{"compound": "BaSr2Cu2", "space_group": "P4/mbm", "method": "r2SCAN", "real relative permittivity (n² − k²) at 633 nm": -6.4, "imaginary part of the dielectric function at 633 nm": 13}
{"compound": "Nd2O3", "space_group": "P-3m1", "expt.": "highest zone-centre phonon 437 cm⁻¹ (powder, Raman spectroscopy)", "method": "r2SCAN", "remark": "without LO-TO splitting", "maximum zone-center phonon frequency (no LO-TO splitting) [1/cm]": 464}